1. MgSb2S4 in C2/m: r²SCAN and r²SCAN+rVV10 electronic permittivity 6.54, ionic permittivity 10.8, refractive index 2.56, birefringence 0.656, reflectance below the gap 0.192, electronic polarisability 28.0 Å³ per formula unit
2. NH4AlF4 in P42/mbc: r²SCAN and r²SCAN+rVV10 electronic permittivity 2.07, ionic permittivity 4.02, refractive index 1.44, birefringence 0.016, reflectance below the gap 0.032, electronic polarisability 4.97 Å³ per formula unit [experimental value: NH4AlF4 (phase not stated): refractive index = 1.4 (at 589 nm)]
3. Sc4C3 in I-43d: r²SCAN electronic permittivity 16.2, ionic permittivity 35.8, refractive index 4.03, birefringence 0.000, reflectance below the gap 0.363, electronic polarisability 18.6 Å³ per formula unit
4. orthorhombic Ca2CuF6 in Cmce: r²SCAN and HSE06 electronic permittivity 2.21, ionic permittivity 4.63, refractive index 1.49, birefringence 0.018, reflectance below the gap 0.038, electronic polarisability 7.94 Å³ per formula unit
5. triclinic SrBi6O4(PO4)4 in P-1: r²SCAN electronic permittivity 4.16, ionic permittivity 29.7, refractive index 2.04, birefringence 0.060, reflectance below the gap 0.117, electronic polarisability 52.1 Å³ per formula unit
6. Cu2ZnSiTeSe3 in Cm: r²SCAN electronic permittivity 9.10, ionic permittivity 2.30, refractive index 3.02, birefringence 0.127, reflectance below the gap 0.252, electronic polarisability 31.2 Å³ per formula unit
7. cubic aluminum arsenide: HSE electronic permittivity 8.16, refractive index 2.86, birefringence 0.000, reflectance below the gap 0.232, electronic polarisability 7.70 Å³ per formula unit [experimental value: electronic permittivity = 8.16, refractive index = 3.18 (near band-gap wavelength)]
8. triclinic Cu2Mn(AsO4)2 in P-1: HSE electronic permittivity 3.62, refractive index 1.90, birefringence 0.077, reflectance below the gap 0.097, electronic polarisability 17.4 Å³ per formula unit
9. tetragonal Ba3Ti2O7 in I4/mmm: r²SCAN (remark: has imaginary modes) electronic permittivity 5.15, refractive index 2.27, birefringence 0.057, reflectance below the gap 0.151, electronic polarisability 23.7 Å³ per formula unit, highest polar longitudinal frequency 643 cm-1
10. monoclinic BiGaSnO5 in C2/c: r²SCAN (remark: has imaginary modes) electronic permittivity 4.79, refractive index 2.19, birefringence 0.112, reflectance below the gap 0.139, electronic polarisability 14.2 Å³ per formula unit, highest polar longitudinal frequency 754 cm-1
11. CaV(CO3)2 in R-3: HSE electronic permittivity 2.89, refractive index 1.70, birefringence 0.206, reflectance below the gap 0.067, electronic polarisability 10.1 Å³ per formula unit
12. α-zinc orthovanadate: r²SCAN electronic permittivity 4.59, lowest optical vibration 100 cm⁻¹, highest vibration at Γ, with the longitudinal shift 929 cm⁻¹, largest principal refractive index 2.15, largest principal Born charge of V 4.01 e
13. Ti2SnO6 in P-31m: r²SCAN electronic permittivity 5.64
14. orthorhombic HgZnTe2 in Pmn2_1: r²SCAN and r²SCAN+rVV10 electronic permittivity 9.89, ionic permittivity 4.61, refractive index 3.15, birefringence 0.092, reflectance below the gap 0.268, electronic polarisability 22.3 Å³ per formula unit
15. monoclinic BaBeSiO4 in Cm: HSE electronic permittivity 2.75, refractive index 1.66, birefringence 0.025, reflectance below the gap 0.061, electronic polarisability 8.41 Å³ per formula unit
16. beta-germanium disulfide in P2_1/c: HSE electronic permittivity 4.42, refractive index 2.10, birefringence 0.302, reflectance below the gap 0.126, electronic polarisability 9.86 Å³ per formula unit [experimental value: GeS2 (amorphous): refractive index = 2.2 (at 589 nm)]